First-principles data

## monoclinic ReCrO4 [C2/m, #12]
r2SCAN+U results
maximum spin moment within an atomic sphere: 2.34 Bohr magnetons
experiment: ordered moment = 1.91 μB (for Cr, 2 K, neutron powder diffraction)

## tetragonal Ga2TeS2 [I4_1md, #109], nickel-for-gallium substitution, growth conditions most conducive to defect formation
r2SCAN+rVV10 with HSE06 band edges results
formation energy with the Fermi level at midgap: 0.88 eV